Calculated properties

LAK predicts that rhombohedral scandium aluminum nitride ScAlN2 in R3m, rhombohedral (under uniaxial strain of +1.6% in the [1-100] direction, other dimensions fixed) (remark: doubtful: the k-points may have missed a band edge, or a crossing of bands) has an electron effective mass of 1.83 m_0.
DFT (r2SCAN) predicts that tetragonal intermetallic CaCd2Al2 in I4/mmm, tetragonal has a net spin moment of 0.00 μB per atom.
GW (G₀W₀@PBE) predicts that cooperite (platinum(II) sulfide) (under uniaxial strain of +3% in the [001] direction, other dimensions fixed) (remark: doubtful: the gap is so narrow that the bands may be crossed or inverted) has a theoretical minimum direct band gap of 0.940 eV. In experiments on unstrained PtS (P42/mmc), the optical gap is 0.8 eV (300 K, direct).
GW (G₀W₀@LDA) predicts that rock-salt magnesium selenide (under 6 GPa) has a theoretical minimum direct band gap of 4.224 eV. When MgSe (zincblende, F-43m) at ambient pressure is measured, the band gap is 4.0 eV.
DFT (r2SCAN) gives Ca4In3Si in Im-3m a density of 4.11 g/cc, an energy relative to competing phases of 118 meV per atom, a cohesive energy of the solid of 3.00 eV atom⁻¹ and a total density of states (TDOS) at E_F of 0.50 per eV per atom.
r²SCAN+rVV10 predicts that tetragonal intermetallic BaPtGa3 in I4mm, tetragonal has a solar absorptivity of a planar surface of 34 %, a plasmonic FOM (−Re ε/Im ε) at 633 nm of 0.84, a reflectivity at 633 nm of 70 %, a daylight transmittance at a film thickness of 10 nm of 30 % and an absolute reflectance anisotropy between polarizations at 633 nm of 7 points.
DFT (PBE) predicts that B2 ZrRu in Pm-3m has a cell volume per atom of 17.5 Å^3/atom. Measurements on ZrRu (Pm-3m) find a volume of 17.16 Å³/atom (diffraction).
hybrid DFT (HSE06) predicts that hexagonal WB3P5 in P63mc, hexagonal has a HSE06 bulk modulus of 172 GPa, a HSE06 shear modulus G of 146 GPa and an elastic modulus E at the HSE06 level of 342 GPa.
HSE03 gives In6AlAs7 in Cm a theoretical energy band gap of 0.52 eV.
DFT (r2SCAN) gives C14 WFe2 (non-spin-polarized) a ΔE_f of 0.38 eV atom⁻¹.
DFT (r2SCAN) predicts that trigonal SrGeTeO6 in P312, trigonal has a density of 5.24 g/cc, an energy relative to competing phases of -58 meV per atom and a cohesive energy of the solid of 4.75 eV atom⁻¹.
DFT (r2SCAN) gives WTiN in R3m a cell volume per atom of 12.1 Å^3/atom.
hybrid DFT (HSE06) gives orthorhombic cesium rubidium zinc oxide CsRbZnO2 in Ima2, orthorhombic a theoretical energy band gap of 3.49 eV.
DFT (LDA) predicts that a 2D slab of ZrS2 (zirconium disulfide) (bilayer, 180° twist, S on top of Zr) has a bilayer E_bind per unit area of 0.257 J/m2.
PET-OMAD-S (machine-learned potential) gives B3 beryllium sulfide (+3% [111] uniaxial strain) a cell volume per atom of 14.5 Å^3/atom.
DFT (PBE) gives rock-salt scandium arsenide in Fm-3m, cubic (under 5 GPa) (remark: without LO-TO splitting) a highest phonon wavenumber at q = 0 (without LO–TO splitting) of 259 1/cm.